| formula | space group | system | functional | remark | result | measured |
|---|---|---|---|---|---|---|
| rhombohedral Sc₃HfAl₈ | R3m | magnesium atom occupying a scandium lattice site (MgSc) (next to 12 Al, 1 Hf and 3 Sc), 1 in 12 | hybrid DFT (HSE06) | - | substitution energy E_sub 1.65 eV | - |
| tetragonal CaGaAlS₄ | P4/nbm | - | DFT-PBEsol | - | lowest Γ-point phonon frequency excluding acoustic modes (imaginary reported as negative) 86.39 cm⁻¹; mean clamped-ion dielectric constant 5.713; zero-frequency electronic refractive index (directional average) 2.390; optical birefringence (extraordinary minus ordinary) 0.225 | - |
| cubic CuPt₂Se₄ | Fd-3m | - | DFT (r2SCAN) | - | number of electrons in occupied 3d states per Cu atom 9.7; Cu 3d-band center vs. EF (occupied states) -2.91 eV; number of electrons in occupied 5d states per Pt atom 8.5; Pt 5d-band center vs. EF (occupied states) -4.49 eV; number of electrons in occupied 4p states per Se atom 4.4; Se 4p-band center vs. EF (occupied states) -4.56 eV | - |
| tetragonal TiNiPd₆ | P4/mmm | - | DFT (r2SCAN) | - | ωp 3.18 eV; rms Fermi velocity ⟨v_F²⟩^(1/2) 2.89 ×10⁵ m/s; bulk resistivity × electron mean free path 16.5 ×10⁻¹⁶ Ω m²; smallest principal plasma frequency 2.88 eV; max. plasma freq. 3.71 eV; best-axis ρλ 12.4 ×10⁻¹⁶ Ω m² | - |
| hexagonal CsCu₂In₉ | P6/mmm | face: (0 0 1) | a learned potential, on slabs that it relaxed and DFT didn't | - | ⟨γ⟩_Wulff (MLIP-relaxed slabs, not DFT-relaxed) 0.54 J m⁻²; relative area of the predominant {hkl} family on the equilibrium crystal shape (ECS), from MLIP-optimized slabs without DFT reoptimization 43 %; equilibrium morphology flatness from MLFF-optimised slabs without DFT re-optimisation 1; equilibrium morphology elongation (slabs optimised with an ML potential, not with DFT) 1.15; equilibrium morphology sphericity (slabs optimised by ML potential, not by DFT) 0.95; area fraction of {001} facets in the Wulff shape (MLIP-relaxed slabs, no DFT relaxation) 7.7 % | - |
| orthorhombic BiInSe₃ | Cmc2₁ | - | GW (G0W0@r²SCAN) | - | calculated direct band gap 1.92 eV; quasiparticle residue at the top of the valence band 0.76; quasi-particle pole strength at the conduction band bottom 0.78; bandgap calculated with spin–orbit coupling (SOC) 1.26 eV; calculated minimum direct band gap with spin-orbit coupling 1.63 eV | BiInSe3 (alloy, R-3m): band gap 0.85 eV (film, optical) |
| monoclinic CsLiCrO₄ | P2₁/c | - | DFT (r2SCAN) | - | convex hull distance ΔE_hull 0.0 meV atom⁻¹; cohesion energy 4.61 eV atom⁻¹; density ρ 3.47 g/cm³ | - |
| monoclinic Y₂VO₅ | C2/c | - | r²SCAN+U | the magnetic order is undecided | net spin moment 0.12 Bohr magnetons per atom | - |
| monoclinic IrV₃O₉ (10-1) | C2/c | O-terminated, with O beneath | r²SCAN+U | - | surface energy γ̄ (mean of top and bottom surfaces) 0.79 J m⁻²; surface LUMO depth below the bulk conduction band minimum 0.60 eV; average isotropic surface stress (positive = tensile) -0.2 N/m | - |
| tetragonal LaCuGa₃ | I4mm | - | DFT (r2SCAN) | - | √⟨u²⟩ per Cartesian component for La at 298 K 0.080 Å; √⟨u²⟩ per Cartesian component for Cu at 298 K 0.093 Å; √⟨u²⟩ per Cartesian component for Ga at 298 K 0.092 Å | - |
| amorphous 45BaO–55TeO₂ (mol%) | - | - | r²SCAN+rVV10 | a learned potential made the glass | high-frequency dielectric constant 3.54; static dielectric constant 16.5 | - |
| cubic SnSe₂ | Fd-3m | conduction electrons | HSE06 + spin-orbit coupling | - | absolute Seebeck coefficient S(T = 300 K) at doping level N = 1e+18 cm⁻³ -447 μV/K; absolute Seebeck coefficient S(T = 300 K) at doping level N = 1e+19 cm⁻³ -257 μV/K; absolute Seebeck coefficient S(T = 300 K) at doping level N = 1e+20 cm⁻³ -99 μV/K; absolute Seebeck coefficient S(T = 300 K) at doping level N = 1e+21 cm⁻³ -23 μV/K | - |
| orthorhombic CsRb₂CuO₂ | Pnnm | - | r²SCAN+rVV10 | - | effective mass of holes in the b direction 6.8 m₀; hole effective mass along the a axis 14 m₀; c-axis hole effective mass 31 m₀ | - |
| Pm-3m VRh3(100) on P6/mmm VB2(10-12) | - | - | r²SCAN+rVV10 | - | separation work 5.00 J m⁻²; closest atomic contact across the interface 2.12 Å; contact potential difference (CPD) 1.17 eV | - |
| orthorhombic Ba₂In₃Ge | Pmm2 | - | DFT (r2SCAN) | - | number of electrons in occupied 5p states per Ba atom 6.0; Ba 5p-band center vs. EF (occupied states) -14.02 eV; number of electrons in occupied 5s states per In atom 1.2; In 5s-band center vs. EF (occupied states) -5.85 eV; number of electrons in occupied 5p states per In atom 2.6; In 5p-band center vs. EF (occupied states) -2.19 eV | - |
| Ca4Nb2O9 | P21/c | - | DFT (r2SCAN) | - | average Bader volume of Ca 11.6 Å3; average Bader volume of Nb 9.0 Å3; average Bader volume of O 14.1 Å3 | - |
| trigonal KTlGeF₆ | P312 | - | DFT (r2SCAN) | - | effective mass of conduction electrons within the a–b plane 0.90 m₀; electron m* (∥ c) 0.54 m₀ | - |
| Sr2N | R-3m | - | r²SCAN+rVV10 | - | average volume per atom 29.3 Å³ per atom | - |
| cubic VCrIrSi | F-43m | - | DFT (r2SCAN) | - | bandgap calculated with spin–orbit coupling (SOC) 0.00 eV | - |
| rock-salt LaTe | Fm-3m | - | HSEsol | - | aggregate shear modulus 24.3 GPa; Young's modulus (isotropic average) 65.0 GPa; orientation-averaged Poisson's ratio 0.334; C11 168 GPa; C12 14.2 GPa; C13 14.2 GPa | - |
| MgPd5Ag4 | P4/mmm | - | DFT (r2SCAN) | - | unscreened Drude plasma energy 5.89 eV; minimum unscreened plasma energy over polarizations 5.58 eV; LSPR quality factor −ε′/ε″ (λ = 633 nm) 0.43; solar-weighted absorptance of an optically thick sample 37 %; luminous transmittance T_lum for a 10 nm thin film 29 %; spectral width of the indefinite-permittivity range 0.00 eV | - |
| SrPd2Bi2 | C2/m | - | r²SCAN+rVV10 | - | lightness (L*) 76; a* -4; b* (CIELAB color) 10; CIELAB chroma C* 11 | - |
| rhombohedral MgRh₃In₃ | R-3m | - | DFT (r2SCAN) | - | average volume per atom 18.0 Å³ per atom | - |
| orthorhombic CaNi₂In₅ | Immm | - | DFT (r2SCAN) | - | reflectance at a wavelength of 450 nm 59 %; reflectance at a wavelength of 550 nm 54 %; reflectance at a wavelength of 633 nm 58 %; reflectance at a wavelength of 650 nm 59 % | - |